Simulation summary

DD-RSH-CAM run on ZnGa2GeN4 [I-42m, No. 121] finished: computed band gap by DD-RSH-CAM = 3.44 eV; vs lab value: ZnGa2GeN4 (alloy, P63mc): band gap = 3.02 eV